Computed values

r2SCAN gives the (10-11) surface plane of Y9In3N2 in No. 164 (top layer Y6N2, then Y3In3) a work function of 3.23 eV.

r2SCAN predicts that YMg2Zn in No. 63 has a unscreened plasma energy of free electrons of 3.75 eV, a least unscreened plasma energy over polarisations of 2.94 eV, a lowest plasmon of 11.87 eV, a plasmonic quality −ε1/ε2 at 633 nm of 0.78, a sunlight absorbed by an opaque piece of 29 % and a daylight through a 10 nm film of 26 %.

PBEsol gives the (100) surface of V7Cr in I4/mmm (6.2 Å film) a calculated band gap of 0.00 eV.

PBEsol+DMFT gives Mo3VSe4Te4 in No. 1 a largest lasting moment of a d shell in the paramagnet of 0.426 μB and a largest instantaneous moment of a d shell of 1.889 μB.

r2SCAN+rVV10 gives Pd2IrSe6 in C2/m a states at Fermi level with spin-orbit coupling of 0.24 per eV per atom.

G0W0 from r2SCAN predicts that Ba2Si3 in No. 63 has a lifetime of electrons at 2 eV by G0W0 of 4.3 fs, an inelastic mean free path of electrons at 2 eV by G0W0 of 2.3 nm, an inelastic mean free path of electrons at 5 eV by G0W0 of 0.76 nm, a lifetime of holes at 2 eV by G0W0 of 6.3 fs and an inelastic mean free path of holes at 2 eV by G0W0 of 1.6 nm.

r2SCAN+SOC predicts that a neutral gold antisite on the copper site (Au_Cu) in CaAu10Cu2 in No. 2 (26 atoms per supercell) has a density of states within about 0.4 eV of the Fermi level of 0.271 states/eV per atom.

LDA predicts that CdPb2SnTe4 in No. 10 has a calculated band gap of 0.00 eV.

r2SCAN predicts that PtCu5Zn6 in Cmmm has a nearest neighbours (Cu–Zn) of 2.52 Å and a nearest neighbours (Pt–Zn) of 2.61 Å.

LDA gives TiPtHg in No. 129 an energy of formation of -0.53 eV per atom.

r2SCAN with HSE06 band edges predicts that largely disordered Ta3Be on amorphous HfO2 with 2 O/nm² between them (remark: a learned potential made the glass; doubtful) has a hole barrier of 4.232 eV.

r2SCAN predicts that Ba3CaSbTe2Cl in No. 71 has a hole mass (harmonic mean over directions) of 0.407 m_e.

r2SCAN predicts that Sc5CP2 in No. 55 has an interband ε2 (3 eV) of 12 and an interband ε2 (5 eV) of 8.4.

r2SCAN gives the (11-20) surface plane of LaCu2InO4 in No. 164 (9.0 Å thick film) a surface energy of 0.62 J/m².

PET-OMat-S (machine-learned potential) gives Ti4Pt4Ge3Si in No. 25 a lowest optical phonon at the zone centre (negative if imaginary) of 74.81 cm⁻¹, a mean lattice thermal conductivity at 300 K of 18.92 W/(m K) and a mean lattice thermal conductivity at 300 K with a single isotope of each element of 19.29 W/(m K).

r2SCAN+rVV10 gives CsAgHfBr6 in P-31c an energy above hull of 74 meV/atom, a cohesive energy of 3.59 eV/atom, a density of 4.31 g/cm³ and a formation energy with spin-orbit coupling of -1.417 eV/atom.

PET-OMat-S (machine-learned potential) gives K2InH5 in No. 123 a lowest optical phonon at the zone centre (negative if imaginary) of 63.68 cm⁻¹.

r2SCAN gives Ti6Nb3Ni2Pd in No. 65 a volume of 15.7 Å³ per atom.

r2SCAN + SOC predicts that hole-type charge carriers in YSc3O6 in No. 206 has a highest power factor over relaxation time (300 K) of 18 ×10¹⁰ W/(m K² s), a highest power factor over relaxation time (600 K) of 29 ×10¹⁰ W/(m K² s) and a highest power factor over relaxation time (900 K) of 32 ×10¹⁰ W/(m K² s).

r2SCAN predicts that the (001) surface of Fe7Ni3 in P4/mmm has a surface energy of 2.51 J/m².

r2SCAN gives Sr2RhSbO6 in No. 14 a field gradient Vzz (Sr) of -4.90 ×10²¹ V/m², a field gradient's asymmetry (Sr) of 0.63, a quadrupole coupling size (Sr) of 36.2 MHz, a highest NQR line (Sr) of 5.83 MHz, a field gradient Vzz (Rh) of -1.03 ×10²¹ V/m² and a field gradient's asymmetry (Rh) of 0.39.

r2SCAN gives BaBi2O6 in P-31m (at 300 K) a frequency below which heat is carried in 100 nm grains (50%) of 57 cm-1 and a frequency below which heat is carried in 100 nm grains (90%) of 216 cm-1.

r2SCAN gives HfZr3Cu2 in P4mm a resistivity times mean free path along worst axis of 32.0 ×10⁻¹⁶ Ω m².

r2SCAN gives rock salt ZnTe a volume of 23.4 Å³ per atom. Measurements on ZnTe (F-43m) find a volume of 28.08 Å³/atom (diffraction).